DFT results

crystal	symmetry	case	theory	result	experiment
Mg4MnCd3S4Te4	Cm	+1.5% uniaxial strain along [010]	TPSSh	max. atomic spin moment m$_{s}$ 4.438 μ_B	-
Ba3In2O5Cl2	I4/mmm	electrons	HSE06+SOC	Seebeck coefficient at 300 K and a carrier concentration of 1e+18 cm⁻³ -360 μV/K; Seebeck coefficient at 300 K and a carrier concentration of 1e+19 cm⁻³ -176 μV/K; Seebeck coefficient at 300 K and a carrier concentration of 1e+20 cm⁻³ -55 μV/K	-
Zn$_{2}$(O$_{2}$)(SeO$_{4}$)$_{2}$	P2$_{1}$/c, #14	-	r2SCAN	formation energy from the elements -0.8 eV per atom	-
tetragonal Ta	P$\bar{4}$2$_{1}$m, #113	-	r2SCAN	ω$_{p}$ 1.9 eV; rms Fermi velocity 0.16 ×10⁶ m/s; Fermi-level density of states g(E$_{F}$) summed over spin 0.91 per eV per atom; electron-phonon coupling parameter λ$_{ep}$ 0.65; electron–phonon transport coupling constant λ$_{tr}$ 0.67; phonon energy at which the cumulative transport electron-phonon coupling reaches half its total 13 meV	Ta (Im-3m): plasma energy = 7.2 eV (295 K, Drude fit), electron–phonon coupling constant = 0.65